First-principles data

a dielectric-dependent hybrid + SOC run on Ca0.5Pb0.5GeO3/lanthanum aluminate heterostructure, strained to Ca0.5Pb0.5GeO3 (001) finished: Ev(Ca0.5Pb0.5GeO3) - Ev(LaAlO3) = 1.179 eV, theoretical Eg(Ca0.5Pb0.5GeO3) = 1.842 eV, theoretical Eg(LaAlO3) = 5.633 eV
r²SCAN run on Sc4Rh2CuAg (space group R-3m, #166) finished: bare intraband plasma frequency ħω_p = 5.35 eV, ħω of the lowest plasmon = 12.39 eV, quasi-static Q_LSPR (−ε1/ε2) at 633 nm = 0.18, solar absorptance of an opaque sample = 41 %, luminous transmittance T_lum for a 10 nm thin film = 46 %, hyperbolic window width = 0.00 eV
PBEsol run on Nb4Co3Ni (space group Amm2, #38) finished: formation energy from the elements = -0.14 eV atom⁻¹
r²SCAN+U run on Mg6ZnCoO8 (space group P4/mmm, #123), 300 K finished: median mean free path Λ of thermal energy carriers = 170 nm, v_median of heat-carrying phonons = 5.2 km/s, median relaxation time of heat-carrying phonons = 35 ps
r²SCAN run on Pb2IrF8 (space group C2/m, #12) finished: average Bader volume of Pb = 21.1 Å³, average Bader volume of Ir = 12.3 Å³, average Bader volume of F = 15.3 Å³
r²SCAN run on monoclinic NaMnO2 finished: site-averaged Mn spin moment (incl. induced contributions) = 3.94 Bohr magnetons
r²SCAN run on ScPd9Zn2 (space group P4/mmm, #123) finished: electronic DOS at the Fermi energy = 0.96 per eV per atom
r²SCAN run on Zr2Zn2Sn (space group Cmmm, #65) finished: 4d-projected electron count per Zr site in the occupied bands = 3.5, Zr 4d-band center vs. EF (occupied states) = -2.07 eV, 3d-projected electron count per Zn site in the occupied bands = 9.9, Zn 3d-band center vs. EF (occupied states) = -7.69 eV, 5s-projected electron count per Sn site in the occupied bands = 1.4, Sn 5s-band center vs. EF (occupied states) = -8.39 eV
r²SCAN run on ordered In0.5Al1.5O3 (space group R-3, #148) finished: theoretical energy gap = 4.38 eV
GFN1-xTB (tight binding) run on GeGa2O4 (space group Ama2, #40) finished: lowest optical phonon frequency at Γ (imaginary shown as negative) = 35.47 cm⁻¹
r²SCAN run on zeta-Nb2O5, 300 K finished: 100 × F_cubic/F_harmonic at classical thermal displacements = 14, four-phonon share of heat-carrying phonon scattering in per cent = 5, percent of lattice heat conduction due to interband phonon tunneling = 8
RPBE run on orthorhombic Cr7C3 finished: unit-cell edge length a = 4.532 Å, unit-cell parameter b = 6.937 Å, unit-cell parameter c = 12.143 Å; vs lab value: a = 4.526, b = 7.01, c = 12.142 Å (diffraction, on the paper's own axes)